Within r²SCAN with HSE06 band edges, a substitutional carbon impurity at the nitrogen site in Ag3NSeO3 (R3c, rhombohedral) is found to have a zero-phonon line (ZPL) for hole capture at q = -1 of 1.25 eV, a relaxation energy for hole capture in charge state -1 of 0.26 eV, a mean phonon energy Eph for capture of a hole by the -1 charge state of 48 meV and a lower bound on the Huang–Rhys factor S for hole capture in charge state -1 of 5.5. Within r²SCAN, SrInSn (P63/mmc) is found to have a calculated bandgap energy of 0.00 eV. Within r²SCAN, CaTa2O6 (calcium metatantalate) (C2/m, monoclinic) (T/K = 600) is found to have a median phonon MFP for thermal transport of 13 nm, a median vg (heat carriers) of 2.6 km s⁻¹ and a median phonon lifetime (heat-carrying modes) of 4.8 ps. K2CeDySe4 (P2/m) was studied in r²SCAN+rVV10, where its electron effective mass equals 1.70 mₑ. Within r²SCAN, La3Re2O10 (C2/m) is found to have an electron effective mass along b of 2.8 mₑ, an electron effective mass perpendicular to the bc plane of 3.4 mₑ and an electron effective mass along [001] of 9.2 mₑ. Within r²SCAN, AlTi4N3 (P6_3/mmc, hexagonal) (T/K = 300) is found to have a force from third-order IFCs as % of that from second-order IFCs at classical thermal displacements of 13, a percentage of the inverse lifetime of heat-carrying phonons due to four-phonon collisions of 6 and a percentage of lattice thermal conductivity from wave-like tunnelling of 1. Within r²SCAN with HSE06 band edges, a substitutional magnesium impurity at the neodymium site in PbFCl-type neodymium oxychloride (remark: further charges may be stable; 4f levels left out) is found to have a transition level ε(2+/0) measured from the VBM of 0.76 eV, a transition level ε(2+/0) measured down from the CBM of 5.31 eV, a transition level ε(0/-) measured from the VBM of 1.02 eV and a transition level ε(0/-) measured down from the CBM of 5.04 eV. Within r²SCAN+rVV10 with HSE06 band edges, a MoSe2/WSeS heterobilayer is found to have a barrier height for electrons going from WSeS to MoSe2 of 0.154 eV. P63mc CdS(0001)A on R-3m Bi2Se3(0001) was studied in r²SCAN+rVV10, where its interfacial work of separation equals 0.370 J/m2, its smallest cross-interface atomic separation equals 2.99 Å and its dipole-induced potential shift at the interface equals 0.398 eV. CaZn2F6 (P-31m, trigonal) was studied in r²SCAN, where its clamped-ion dielectric permittivity ε(∞) equals 2.23, its ε_ion equals 4.88, its n equals 1.49, its optical anisotropy Δn equals 0.031, its reflectance in the transparent region below the gap equals 0.039 and its electronic polarizability αe equals 8.07 Å³ per formula unit. Within r²SCAN, NaLi2PO4 (Pnma) is found to have an electric field gradient (EFG) Vzz at sodium nuclei of -1.43 ×10²¹ V/m², an asymmetry parameter of the electric field gradient at Na of 0.62, a magnitude of the Na quadrupole coupling constant of 3.59 MHz, a highest zero-field quadrupole resonance frequency of the Na nuclei of 1.91 MHz, an electric field gradient (EFG) Vzz at lithium nuclei of 0.084 ×10²¹ V/m² and an asymmetry parameter of the electric field gradient at Li of 0.77. Within GGA-PBEsol, MoTiSiGe3 (C2, monoclinic) is found to have a density of states within about 0.2 eV of the Fermi energy of 0.499 states/eV per atom, a Voigt–Reuss–Hill shear modulus of 97.79 GPa, a Young's modulus (Voigt–Reuss–Hill average) of 242.5 GPa, an unscreened plasma energy averaged over polarisation directions of 3.443 eV, a ⟨ρλ⟩ (orientational average) of 16.52 10⁻¹⁶ Ω m² and a Poisson's ratio from the Hill-averaged bulk and shear moduli of 0.240. Within r²SCAN, Mg2RhCu2 (R-3m, rhombohedral) is found to have a plasma frequency ωp of 5.83 eV, a vF,rms of 7.15 ×10⁵ m/s, a ρ0λ product of 10.5 ×10⁻¹⁶ Ω m², a minimum unscreened plasma frequency of 5.81 eV, an ωp,max of 5.84 eV and a ρ0λ along the best axis of 9.89 ×10⁻¹⁶ Ω m². Within r²SCAN, BaMgAu2Al (I-4m2, tetragonal) is found to have a density of states at the Fermi energy of 0.47 per eV per atom. Within r²SCAN, Mg2Ir3In (Cmmm, orthorhombic) is found to have a CIELAB lightness L* of 76, an a* coordinate in CIELAB color space of 0.00, a b* (CIELAB color) of 1 and a CIELAB chroma C* of 1. Within r²SCAN, Y4AgIn (P4/mmm, tetragonal) is found to have a ρλ along the worst axis of 37.3 ×10⁻¹⁶ Ω m² and a transport spin polarization Pt of -5 %. Within HSE06+D3, C10H7Br2NO3S (P-1) is found to have a cell length a of 4.832 Å, a b-axis lattice constant of 7.330 Å, a c lattice constant of 18.14 Å, a mass per unit volume of 2.042 g/cm3 and an average nearest-neighbour interatomic distance of 1.268 Å. Experiment gives it a = 4.812, b = 7.383, c = 18.444 Å (single crystal, 293.1 K, single-crystal diffraction, on the paper's own axes). BaLaAgS3 (C2/m, monoclinic) was studied in r²SCAN+rVV10, where its electron effective mass along [001] equals 0.39 mₑ, its electron effective mass along b equals 0.40 mₑ and its electron effective mass perpendicular to the bc plane equals 1.1 mₑ. Within r²SCAN, Dy3GaS6 (Cmc2_1, orthorhombic) is found to have an elastic modulus c44 of 26.0 GPa, an elastic modulus c55 of 28.0 GPa and an elastic modulus c66 of 26.1 GPa. KAg2Br3 (Pmmn, orthorhombic) was studied in r²SCAN+rVV10, where its E_hull equals 33 meV/atom, its energy of cohesion equals 2.87 eV per atom and its mass per unit volume equals 4.88 g/cm3. Within r²SCAN, Ca2CuGa7 (P-4m2) is found to have an ε2^inter(3 eV) of 20 and an ε2^inter(5 eV) of 7.0. Within r²SCAN+rVV10, TaN(10-10) [P-6m2] on AlAs(110) is found to have a smallest cross-interface atomic separation of 1.93 Å and a dipole-induced potential shift at the interface of 0.705 eV. RbSmO2(10-14) on La2Zr2O7(110) was studied in r²SCAN+rVV10, where its interfacial work of separation equals 1.06 J/m2, its smallest cross-interface atomic separation equals 2.02 Å and its dipole-induced potential shift at the interface equals -0.899 eV. The (10-14) surface of LuScSb2 (R-3m) was studied in r²SCAN+rVV10, where its work function Φ equals 4.26 eV. Within r²SCAN, Zr3NiPt2Zn3 (P-62m, hexagonal) is found to have a shear modulus of 45.2 GPa, a Young modulus of 123 GPa, a lateral contraction ratio ν of 0.37, a mass per unit volume of 10.1 g/cm3, a hydrostatic bulk modulus of 154 GPa and a universal elastic anisotropy (AU) of 1.5. A substitutional europium impurity at the cadmium site in Cd2TeSe (P-4m2, tetragonal) (growth conditions giving the lowest defect formation energy) was studied in r²SCAN+rVV10 with HSE06 band edges, where its defect formation energy with EF halfway between the VBM and CBM equals 1.28 eV. The magnesium–hydrogen complex (Mg_Ga–H_i) in GaAs (gallium arsenide) was studied in r²SCAN, where its transition level ε(0/2-) measured from the VBM equals 1.05 eV. SrCaAgBi (F-43m, cubic) was studied in r²SCAN+rVV10, where its Pugh's ratio B/G equals 1.64, its longitudinal wave speed cL equals 3.35 km s⁻¹, its shear sound velocity equals 1.95 km s⁻¹, its vm equals 2.16 km s⁻¹, its Debye temp. equals 208 K and its κ_min equals 0.42 W/mK. NaF(100)/HgI2(001), lattice match 2 was studied in r²SCAN+rVV10 with HSE06 band edges, where its barrier height for holes going from NaF to HgI2 equals -2.43 eV and its barrier height for electrons going from HgI2 to NaF equals 4.64 eV. Within r²SCAN, PbGe2Te3 (Cm) (+2% biaxial strain in the (001) plane, other dimensions held) (remark: doubtful) is found to have a mean electronic dielectric constant ε∞ of 19.80 and a mean long-wavelength refractive index of 4.449. Within r²SCAN, Na4PdPtH4 (P4/mmm, tetragonal) is found to have a density of states at the Fermi energy of 0.058 per eV per atom. The (100) surface of Mg3PdCu (Cmcm) (4.5 Å film) was studied in GGA-PBEsol, where its surface energy equals 1.02 J/m2.